crystal & symmetry & system & method & remark & ΔH$_{f}$ [eV per atom] & lab value \\
\hline
Y$_{2}$Zn$_{4}$AlGa$_{3}$ & C222 & - & MACE-MPA-0 (machine-learned potential) & - & -0.4 & - \\
CaYAgTe$_{2}$S & Cmcm & - & r2SCAN+rVV10 & - & -1.5 & - \\
ZnBr$_{2}$ & P$\bar{3}$m1 & - & rVV10 & - & -1.1 & ZnBr2 (I41/acd): formation enthalpy -77 kcal/mol (298 K) \\
VCoRhGe & I$\bar{4}$m2 & - & DFT-r2SCAN & - & -0.3 & - \\
TiIr$_{2}$Ga & Fm$\bar{3}$m & - & RPA@PBEsol & doubtful: it includes the strain energy of another functional's geometry & -0.7 & - \\
Co$_{3}$PdMn$_{4}$ & Im$\bar{3}$m & - & DFT-PBEsol & - & 0.1 & - \\
Bi$_{3}$SbTe$_{4}$Br$_{4}$ & Cm & - & r2SCAN+D4 & doubtful: it includes the strain energy of another functional's geometry & -0.6 & - \\
NbCo$_{3}$P$_{2}$ & P2$_{1}$/m & - & r2SCAN+rVV10 & - & -0.6 & - \\
Mo$_{2}$Sn$_{2}$PtS$_{10}$ & P$\bar{3}$m1 & - & TM & doubtful: it includes the strain energy of another functional's geometry & -0.5 & - \\
Ge$_{5}$Se$_{7}$ & C2/m & - & DFT-r2SCAN & - & -0.2 & - \\
Sr$_{2}$MgBi$_{2}$ & Cmc2$_{1}$ & - & r2SCAN+rVV10 & - & -1.0 & - \\
In$_{8}$Al$_{4}$SbAs$_{11}$ & P1 & - & r2SCAN+rVV10 & - & -0.4 & - \\
In$_{2}$SnN & P6$_{3}$/mmc & - & MACE-MPA-0 (machine-learned potential) & - & 0.2 & - \\
Ni5Al & Pmmn & - & DFT-HSE06 & doubtful & -0.3 & - \\
MgZn2GaN3 & R3m & - & DFT-r2SCAN & - & -0.4 & - \\
PbHgSTe & Pmm2 & - & SOGGA & - & -0.1 & - \\
BaSr2In & I4/mmm & - & DFT-HSE06 & - & -0.2 & - \\
ordered Zr$_{0.25}$Ti$_{0.75}$Se$_{2}$ & Cm & - & AM05 & doubtful: it includes the strain energy of another functional's geometry & -1.1 & - \\
HgZn2Te3 & Cc & - & r2SCAN+rVV10 & - & -0.4 & - \\
PdSiS$_{3}$ & Cmmm & - & rev-vdW-DF2 & - & -0.6 & - \\
KNa$_{2}$PuO$_{5}$ & Immm & - & DFT-r2SCAN & - & -2.2 & - \\
WBe$_{12}$ & I4/mmm & - & DFT-r2SCAN & - & -0.1 & - \\
Cr3Rh4 & C2/m & - & DFT-r2SCAN & - & -0.1 & - \\
Rb$_{2}$TlAlCl$_{6}$ & P4/mmm & - & DFT-PBEsol & - & -1.4 & - \\
Zn6FeGaO9 & P63/mmc & - & r2SCAN+U & - & -1.7 & - \\
DyPdPb & P$\bar{6}$2m & - & DFT-r2SCAN & - & -0.8 & - \\
CaSnI$_{4}$ & C2/m & - & r2SCAN+rVV10 & - & -1.2 & - \\
ZnGa$_{11}$ & P6/mmm & - & DFT-r2SCAN & - & 0.2 & - \\
WMo2S2Se2Te2 & P3m1 & P3m1 order with 4% unlike pairs & GAM & doubtful: it includes the strain energy of another functional's geometry & -0.2 & - \\
PuMg$_{2}$As$_{2}$ & P$\bar{3}$m1 & - & DFT-r2SCAN & - & -1.0 & - \\
ZnTe & P6$_{4}$22 & - & HSE06+D3 & - & -0.4 & ZnTe (F-43m): formation enthalpy -119.2 kJ/mol (experimental value from handbooks) \\
LuRu$_{2}$ & Fd$\bar{3}$m & - & DFT-r2SCAN & - & -0.4 & - \\